DFT results

PaPu₂S₆Tl₃ (C2/m, No. 12) by r2SCAN+rVV10 => D(EF) 0.64 per eV per atom
Ag₂FH₂Rb (I4/mmm, No. 139) by PBEsol => minimum optical phonon frequency ω_min at the Γ point (imaginary modes negative) -698.2 1/cm
Ag₃Ca₂Mg₅ (Cmc2₁, No. 36) by r2SCAN => D(EF) 0.49 per eV per atom
Ag₂Cl₆RbY (R3, No. 146) by r2SCAN+rVV10 => electron eff. mass (ab plane) 0.45 m_e, c-axis electron effective mass 0.43 m_e
NNi₂Y₆ (P2₁/c, No. 14) by r2SCAN => partial DOS of Y 4d states at EF per eV and Y atom 1.11, partial DOS of Ni 3d states at EF per eV and Ni atom 0.42, partial DOS of N 2p states at EF per eV and N atom 0.080
Cl₆DyLiRb₂ (P2₁/c, No. 14) by r2SCAN+rVV10 (remark: 4f levels left out) => energy above the convex hull 0.0 meV/atom, D_calc 3.43 g/cm^3
GaInMg₂Sc₂ (P-6m2, No. 187) by r2SCAN => unscreened intraband plasma energy 3.43 eV, lowest of the three principal unscreened plasma energies 3.32 eV, lowest-energy plasmon 12.89 eV, localized surface plasmon resonance quality factor −ε1/ε2 at 633 nm 0.20, solar absorptance of an opaque sample 46 %, luminous transmittance of a 10 nm thick film 35 %
Ag₇In₂Mg₂ (Imm2, No. 44) by r2SCAN => spectral width of the indefinite-permittivity range 0.00 eV, mean ε2 over 800–2500 nm (interband only, no Drude term) 48
wurtzite cadmium(II) selenide (P6₃mc, No. 186) by HSEsol => calculated minimum direct energy gap 1.48 eV, calculated band gap in the presence of spin-orbit coupling 1.34 eV, D_calc 5.68 g/cm^3, ΔE vs. competing phases -396 meV/atom [measured: band gap = 1.75 eV (n-type), band gap = 1.7 eV (300 K), density = 5.66 g/cm³ (cadmoselite, wurtzite type, X-ray density)]
ZnCu2SiS4 (Pmn21) by PBEsol => minimum optical phonon frequency ω_min at the Γ point (imaginary modes negative) 63.34 1/cm, average electronic part of the relative permittivity 7.692, mean long-wavelength refractive index 2.773
Ni₄Si₄Zr₃ (Immm, No. 71) by r2SCAN => R at λ = 450 nm 46 %, R at λ = 550 nm 50 %, R at λ = 633 nm 51 %, R at λ = 650 nm 51 %
NbO₆TaZn (P2₁2₁2, No. 18) by r2SCAN => nearest-neighbour bond length d(Nb–O) 1.80 angstrom, nearest-neighbour bond length d(Ta–O) 1.82 angstrom, nearest-neighbour bond length d(Zn–O) 2.05 angstrom
GaMgPr (P-62m, No. 189) by r2SCAN (remark: metallic, and in good metals electrons carry most of the heat) => bulk/shear modulus ratio 1.38, compressional wave velocity 4.64 km/s, transverse elastic wave velocity vt 2.81 km/s, mean sound velocity vm 3.11 km/s, TD 318 K, minimum lattice thermal conductivity κ_min 0.67 W m-1 K-1
Ga₄HgP₄Se (R3m, No. 160), mercury-site lithium, optimal growth conditions for forming the defect by r2SCAN with HSE06 band edges => formation energy at the VBM for charge state 0 0.89 eV, formation energy at the VBM for charge state -1 0.94 eV
C₂₆H₃₇ClO₆SSi (P1, No. 1) by r2SCAN+rVV10 => energy spacing of the two uppermost valence bands 0.18 eV
Mg4La4Zn3CdIn4 (P-43m) by PET-OMat-S (machine-learned potential) => vL (polycrystal) 3.681 km/s, aggregate shear-wave velocity VS 1.938 km/s, Debye temperature from elastic wave velocities 219.6 K
2H-tungsten sulfide selenide (P6₃mc, No. 186) by HSE06 => calculated minimum direct energy gap 2.11 eV [measured: WSeS (alloy, P63/mmc): optical gap = 1.77 eV (1 layer, micro-photoluminescence peak)]
C₁₂H₁₃ClN₂O (Pmn2₁, No. 31) by r2SCAN+rVV10 => mean net atomic charge of C from Bader analysis 0.26 e, mean net atomic charge of H from Bader analysis 0.12 e, mean net atomic charge of O from Bader analysis -1.24 e, mean net atomic charge of N from Bader analysis -1.33 e, mean net atomic charge of Cl from Bader analysis -0.78 e
GeSSb (Pnna, No. 52), calculated at 300 K by r2SCAN+rVV10 => cutoff frequency for 50% of the phonon heat transport 23 1/cm, cutoff frequency for 90% of the phonon heat transport 69 1/cm
Ca3NiCl8 (R-3m) by r2SCAN+U+rVV10 => calculated Eg 3.41 eV
CaSeSrTe (R3m, No. 160) by r2SCAN+rVV10 => elastic modulus c11 79.1 GPa, elastic modulus c12 22.7 GPa, elastic modulus c13 29.6 GPa, elastic modulus c33 73.5 GPa, elastic modulus c44 36.6 GPa, elastic modulus c14 9.7 GPa
As₃Mg₂PSn₂ (C2, No. 5) by r2SCAN+rVV10 => D_calc 4.21 g/cm^3, ΔE vs. competing phases 2 meV/atom, atomization energy per atom 3.31 eV atom⁻¹
BaIn₆Zn (P4/mmm, No. 123) by r2SCAN => mean E_vac for a set of vacancies 0.34 eV
O₈P₂RaV (C2/m, No. 12) by r2SCAN+U shifted to the HSE06 gap => direct absorption onset at α = 1 μm⁻¹ 3.18 eV, calculated absorption edge offset above Eg 0.15 eV, direct absorption onset at α = 10 μm⁻¹ 4.24 eV, optical absorption coefficient for vertical transitions at a wavelength of 589 nm 0.00 per μm, η_max of an ideal 0.5 μm thick solar cell (direct transitions only) 1.0 %
Hf₂HgTi (P4/mmm, No. 123) by r2SCAN => DOS near EF (about ±0.2 eV) 0.992 states/eV per atom, ⟨vF⟩ 2.674 10⁵ m/s
BBrCa₂N₂ (R-3m, No. 166) by MS-B86bl => calculated Eg 3.27 eV
Pb3CdSe2Te2 (R3m), on the lattice of Hg3CdSe2Te2 by PBEsol => minimum optical phonon frequency ω_min at the Γ point (imaginary modes negative) -37.07 1/cm
Cl₂Cs₂CuF₄ (I4/mmm, No. 139) by r2SCAN => effective mass of electrons 1.20 m_e
Al₂GaO₆Sc (Cm, No. 8) by r2SCAN => bulk modulus 178 GPa
Hf₂O₈TiZr (I-42m, No. 121) by HSE06+BSE => binding energy E_bind of the lowest momentum-direct exciton 0.551 eV, spectral position of the lowest-energy bright exciton 4.771 eV, RI at 589 nm (incl. excitons) 2.290
FeRhPt2 (P4/mmm) by r2SCAN => formation energy -0.20 eV atom⁻¹
CaMn₂O₅S₂Sr₃ (I-4m2, No. 119), calculated at 600 K by r2SCAN => median phonon mean free path for heat conduction 8.0 nm, thermal-conductivity-weighted median phonon group velocity 3.0 km/s, median phonon lifetime (heat-carrying modes) 3.0 ps